Simulation summary

Calculations on LaYbS3 (Cmcm) with r2SCAN meta-GGA yield a c lattice constant of 9.550 Å and a volumetric mass density of 5.719 g/cc. When LaYbS3 (Cmcm) is measured, a = 3.924, b = 12.632, c = 9.514 Å (on the paper's own axes). When LaYbS3 (α, YScS3 type, Pna21) is measured, the density is 5.57 g/cm³ (single crystal, X-ray). With r2SCAN meta-GGA, we obtain for Sc6Sb3AsSe2 (C2/m) a Sc 3d partial density of states at the Fermi level per eV per Sc atom of 0.60, a Sb 5s partial density of states at the Fermi level per eV per Sb atom of 0.003, a Sb 5p partial density of states at the Fermi level per eV per Sb atom of 0.087, an As 4s partial density of states at the Fermi level per eV per As atom of 0.004, an As 4p partial density of states at the Fermi level per eV per As atom of 0.053 and a Se 4p partial density of states at the Fermi level per eV per Se atom of 0.048.